Cd4MgSeTe4 (space group R3m) by DFT (PBEsol) → energy of formation -0.50 eV/atom
RbKNbBr6 (space group P-31c, No. 163) by r2SCAN+rVV10 → field gradient Vzz (Br) 19.9 ×10²¹ V/m², field gradient's asymmetry (Br) 0.43, quadrupole coupling size (Br) 148 MHz, highest NQR line (Br) 76.3 MHz
Sb6O5F8 (space group P1, No. 1) by r2SCAN+rVV10 → hole mass (along a) 0.59 m_e, hole mass (at 3° from b) 5.1 m_e
calcium manganite (space group Cmcm, No. 63) by r2SCAN+U → energy of formation -2.53 eV/atom; vs lab value: CaMnO3 (Pnma): formation enthalpy -1238 kJ/mol (powder)
Li2GeSe3 (space group Cc, No. 9) by HISS → theoretical smallest direct gap 3.165 eV, hole mass (harmonic mean over directions) 0.590 m_e
AgBiP2S6 (space group P-1, No. 2), geometry from r2SCAN plus rVV10 nonlocal correlation by r2SCAN0 → theoretical least direct gap 2.99 eV; vs lab value: band gap 1.7 eV (powder, 295 K, diffuse reflectance)
calcium zinc oxysulfide (space group Pnma, No. 62) by r2SCAN meta-GGA → nearest neighbours (Zn–O) 1.91 Å, nearest neighbours (Ca–O) 2.27 Å, nearest neighbours (Zn–S) 2.38 Å
K2Mn3(SO4)3(OH)2·2H2O (space group Cmc21, No. 36) by r2SCAN+U → electron density of states mass 0.34 m_e, effective density of conduction states at 300 K 5e+18 per cm³, distance to the next conduction band of its spin 0.98 eV, distance to the conduction bottom of the other spin 0.12 eV, hole mass 26 m_e, hole density of states mass 11 m_e
Ca4Al6CrO16 (space group I-4, No. 82) by r2SCAN meta-GGA (remark: has imaginary modes) → most imaginary phonon frequency -39 cm-1, highest phonon frequency 986 cm-1, highest longitudinal phonon frequency at gamma 986 cm-1
CuTaO3 (space group C2/m, No. 12), temp. 600 K by r2SCAN meta-GGA → median speed (heat carriers along the best direction) 2.1 km/s, median lifetime (heat carriers along the best direction) 9.4 ps
KRa2IO6 (space group Fm-3m, No. 225) by r2SCAN shifted to the HSE06 gap → onset of direct absorption at 10 per μm 6.18 eV, direct absorption at 589 nm 0.00 per μm, efficiency of an ideal solar cell 0.5 μm thick by direct absorption 0.0 %
ZrO2 (space group P21/c), Y migration by the vacancy mechanism, monoclinic, on Zr's site, paired with a vacancy of Zr, charge -5 by HSE06 hybrid DFT (remark: The guest and the vacancy have formal charges of one sign, so they may repel, and be kept together only by the definition) → migration barrier (along [0 0 1]) 2.46 eV, top of the highest hop in which the guest moves 2.44 eV
Ga3AlP4 (space group I-42m) by r2SCAN meta-GGA → highest mode slope 6.8 cm-1/GPa, highest mode Gruneisen parameter 1.35, least Gruneisen parameter of modes from 50 cm-1 -0.8, bulk modulus 89 GPa
Sr2Ga2Sn3 (space group C2/m, No. 12) by r2SCAN meta-GGA → elastic constant (C44) 29.4 GPa, elastic constant (C55) 18.8 GPa, elastic constant (C66) 40.1 GPa, elastic constant (C15) -12.9 GPa, elastic constant (C25) 2.3 GPa, elastic constant (C35) 0.7 GPa
Ti4VS8 (space group R-3m) by r2SCAN meta-GGA → magnetisation 0.049 T, spin polarisation at Fermi level -89 %
Ti3AuGa2 (space group P4/mmm, No. 123) by r2SCAN meta-GGA → states at the Fermi level per eV per atom of its element (Ti 3d) 1.14, states at the Fermi level per eV per atom of its element (Au 5d) 0.15, states at the Fermi level per eV per atom of its element (Ga 4s) 0.016, states at the Fermi level per eV per atom of its element (Ga 4p) 0.16